We ran DFT (r2SCAN) on KCa3Pd8 (R3m) and found that its density is 7.36 g/cm³, its energy above the lowest-energy combination of other phases is -7 meV/atom, its cohesion energy is 3.89 eV/atom and its DOS(EF) is 0.40 per eV per atom.
We ran r²SCAN with HSE06 band edges on Mg at the In position (Mg_In) in trigonal indium tellurate (P321) (3f site at (0.71, 0, 0.5)) (remark: further charges may be stable) and found that its acceptor ionization energy (0/-1) is 1.29 eV and its acceptor level (0/-1) below Ec is 1.80 eV.
We ran r²SCAN on a learned potential's paths on Si vacancy (V_Si) diffusion in CrB-type scandium monosilicide (path: the easiest) and found that its E_mig is 0.68 eV.
We ran DFT (r2SCAN) on orthorhombic Zr3Mn2Ga6 (Pmmn) and found that its EFG Vzz (Mn) is 3.89 ×10²¹ V/m², its η of the EFG at Mn is 0.18, its abs(CQ) for Mn is 31.0 MHz and its max. NQR freq. (Mn) is 9.25 MHz.
When tetragonal Fe4CoB2P (I4/mcm) is calculated with DFT (r2SCAN), the d ln M/d ln V is 1.48 and the bulk modulus B is 206 GPa.
We ran hybrid DFT (HSE06) on cubic CsNa4Ag3F12 (Im-3) and found that its calculated band gap is 0.00 eV.
We ran hybrid DFT (HSE06) on calcite-type gallium orthoborate and found that its cell parameter a is 4.568 Å and its length of lattice vector c is 14.237 Å. As measured, it has a = 4.566, c = 14.176 Å (100 K, diffraction).
When Hf4TiCu (P4/mmm) is calculated with DFT (r2SCAN), the unscreened plasma frequency is 2.67 eV, the Fermi-surface rms average of vF is 2.68 ×10⁵ m/s, the figure of merit ρ0λ is 20.1 ×10⁻¹⁶ Ω m², the ħω_p,min is 2.60 eV, the highest plasma frequency ωp in any direction is 2.82 eV and the ρλ product along the best axis is 19.6 ×10⁻¹⁶ Ω m².